Simulation summary

At the r2SCAN meta-GGA level, Ag5MgY4 in P4/mmm shows an Im ε_inter at ħω = 3 eV of 6.1 and an Im ε_inter at ħω = 5 eV of 4.7.
At the r2SCAN meta-GGA level, Sn4Ti6Zr in R-3m shows a shear modulus of 48.5 GPa, a Young's modulus of 127 GPa, a Poisson's coefficient ν of 0.31, a ρ of 6.61 g/cm^3, a hydrostatic bulk modulus of 107 GPa and an elastic anisotropy index Aᵁ of 1.7.
According to r2SCAN meta-GGA, GaIrSr in P4/nmm has a ħω_p of 0.57 eV, an rms electron group velocity at E_F of 1.85 ×10⁵ m/s, a bulk resistivity × electron mean free path of 318 ×10⁻¹⁶ Ω m², a minimum plasma energy ħω_p of 0.45 eV, a maximum plasma frequency of 0.62 eV and a ρλ product along the best axis of 276 ×10⁻¹⁶ Ω m².
According to HSE06 hybrid DFT, Ga2SrTe4 in P4/nbm has a calculated smallest valence-to-conduction band separation at the same k-point of 0.92 eV. Experiment gives Ga2SrTe4 (I4/mcm) a band gap of 0.93 eV (powder, 295 K, diffuse reflectance).
According to r2SCAN with HSE06 band edges, Nb on Cu's site in CuNbS3 in Pnma (remark: further charges may be stable) has a transition level (+/3+) above E_v of 0.61 eV, a transition level (+/3+) below E_c of 0.40 eV, a donor level (0/+) above E_v of 0.80 eV and a donor level (0/+) below E_c of 0.22 eV.
At the r2SCAN meta-GGA level, Cu2Si in P-62m shows an absorption cross section per unit volume of a small sphere in water from 400 to 700 nm of 12 μm²/μm³ and an absorption cross section per unit volume of a small sphere in water from 700 to 1350 nm of 4.2 μm²/μm³.
At the r2SCAN+SOC level, holes in AgAlGe2O6 in C2/c shows a max. power factor/τ (T = 300 K) of 5.7 ×10¹⁰ W/(m K² s), a max. power factor/τ (T = 600 K) of 7.3 ×10¹⁰ W/(m K² s) and a max. power factor/τ (T = 900 K) of 6.8 ×10¹⁰ W/(m K² s).
At the r2SCAN+U level, Lu211 in Pnma shows a Cu–O nearest-neighbor distance of 1.97 Å, a Lu–O nearest-neighbor distance of 2.22 Å and a Ba–O nearest-neighbor distance of 2.61 Å.
According to r2SCAN+D3(BJ)-ATM, high-pressure delta-vanadium pentoxide (ε_biax = +4.5% in the (010) plane, all other strains zero) has an E_strain of 40.18 meV per atom and an average in-plane normal stress (+ tensile, − compressive) of 12.53 GPa.
At the r2SCAN+U and HSE06 level, RbS8V5 in Cm shows a piezoelectric stress coefficient e_33 maximized over crystal orientation of 0.97 C/m², a largest longitudinal piezoelectric charge coefficient of 8.4 pC/N, a maximum shear piezoelectric charge constant of 10.8 pC/N, an absolute value of the hydrostatic piezoelectric modulus d_h of 15.1 pC/N, a largest longitudinal piezoelectric voltage constant of 59.1 mV m/N and a (k_t²)_max of 5.2 %.
At the GGA-PBEsol level, tantalum digermanide in P4/nmm shows a formation energy of -0.22 eV/atom.
At the r2SCAN meta-GGA level, AgCRuY2 in P4/mmm (remark: without LO-TO splitting) shows a highest optical phonon frequency at Γ of 709 1/cm.
According to r2SCAN meta-GGA, Y2ScAl6 in P6/mmm has a density of states at the Fermi level of 0.38 per eV per atom.
At the r2SCAN+rVV10 level, CdSe in Pm-3n shows an electron occupation of the 4d subshell per cadmium atom of 10, a centroid of the occupied Cd 4d PDOS (E_VBM = 0) of -7.92 eV, an electron occupation of the 4p subshell per selenium atom of 5.2 and a centroid of the occupied Se 4p PDOS (E_VBM = 0) of -1.94 eV.
According to r2SCAN with HSE06 band edges, an oxygen interstitial in brookite titanium dioxide in Pbca (defect formation energy minimized over growth conditions) (remark: further charges may be stable) has a defect formation energy at the valence band maximum (q = -2) of 7.90 eV.
At the r2SCAN meta-GGA level, MgRhSb in Pnma shows an Im ε_inter at ħω = 0.5 eV of 30, an Im ε_inter at ħω = 0.75 eV of 29, an Im ε_inter at ħω = 1 eV of 31, an Im ε_inter at ħω = 1.25 eV of 23, an Im ε_inter at ħω = 1.5 eV of 20 and an Im ε_inter at ħω = 2 eV of 11.
At the r2SCAN+rVV10 level, Rb2AuHCl6 in I4/mmm shows an electron band mass of 1.70 m_e.
According to r2SCAN+rVV10, C4H14N2O7S2Zn in P-1 has an electron effective mass at 24° from the normal to the bc plane of 2.5 m_e, an effective mass of electrons at an angle of 16° to [1−11] of 3.7 m_e and an effective electron mass along a direction 17° from [010] of 4.4 m_e.
According to MACE-MPA-0 (machine-learned potential), CuTi5 in Cmmm (remark: doubtful: it relaxed to a cell whose proportions differ from the given one's by over 8%) has a minimum optical phonon frequency ω_min at the Γ point (imaginary modes negative) of 41.22 1/cm.
According to r2SCAN+rVV10, ClF4NO in I4cm has an energy separation between the two highest valence bands of 0.00 eV.
At the r2SCAN+rVV10 level, AgCl6Rb3Tl2 in C2/m shows a m_e* (DOS) of 0.69 m_e, an electron effective density of states (Nc) at room temperature of 1.4e+19 per cm³, an energy distance from the lowest conduction band to the next of 1.08 eV, a hole eff. mass of 27 m_e, a density-of-states mass m_d* for holes of 19 m_e and a 300 K effective density of valence-band states N_V of 2e+21 per cm³.
According to r2SCAN meta-GGA, Sc3Zn4Ge4 in C2/m has an electron occupation of the 4p subshell per germanium atom of 3.7 and a barycentre of the filled part of the Ge 4p band referenced to the Fermi energy of -3.67 eV.
At the r2SCAN meta-GGA level, the (001) face of Ni5Pt2 in C2/m (top layer Ni, then Ni and Pt) shows an E_vac − E_F of 4.40 eV.
At the r2SCAN+rVV10 level, the (0001) face of BiSe3Si in R-3 (top layer 3 Se, then Si) shows a cleavage energy per unit area of 16.8 meV/Å² and a direction-averaged surface stress (tensile positive) of 0.1 N/m.
According to r2SCAN+rVV10, RbScSe3Zn in Cmcm has an energy above the hull (EAH) of 0.0 meV per atom, a cohesive energy per atom of 4.01 eV/atom and a ρ of 4.61 g/cm^3.
According to DFT-LDA, the (110) face of CoGaRuZr in F-43m (slab thickness = 4.3 Å) (remark: doubtful: it includes the strain energy of another functional's geometry) has a surface energy σ of 2.11 J m-2.
At the r2SCAN+rVV10 level, H6KRb5 in C2/m shows an electron occupation of the 4p subshell per rubidium atom of 6.0, a centroid of the occupied Rb 4p PDOS (E_VBM = 0) of -10.46 eV, an electron occupation of the 3p subshell per potassium atom of 6.0, a centroid of the occupied K 3p PDOS (E_VBM = 0) of -13.15 eV, an electron occupation of the 1s subshell per hydrogen atom of 1.6 and a centroid of the occupied H 1s PDOS (E_VBM = 0) of -0.47 eV.
According to r2SCAN meta-GGA, Cd4F6O in P42/nmc has a constant-volume specific heat (Cv, 298 K) of 0.420 J/g·K.
At the r2SCAN meta-GGA level, Cu3Ag in C2/m shows a lightness (L*) of 86, a color coordinate a* of 3, a b* of 8 and a CIELAB chroma C* of 9.
At the r2SCAN meta-GGA level, V6Ga2C in I4/mmm shows a magnetic moment per atom of 0.00 μ_B/atom.
At the HSE06 hybrid DFT level, Co3Ga2Sr in P6/mmm shows a calculated band gap E_g of 0.00 eV.
At the r2SCAN meta-GGA level, La2Pt4InSn in P-3m1 shows a bare Drude plasma energy of 4.74 eV, a minimum unscreened ħω_p over polarizations of 3.79 eV, an energy of the lowest plasmon mode of 12.39 eV, a negative of the ratio of the real to the imaginary part of the permittivity at 633 nm of 0.42, a solar-weighted absorptance of an optically thick sample of 40 % and a visible transmittance T_vis at a film thickness of 10 nm of 43 %.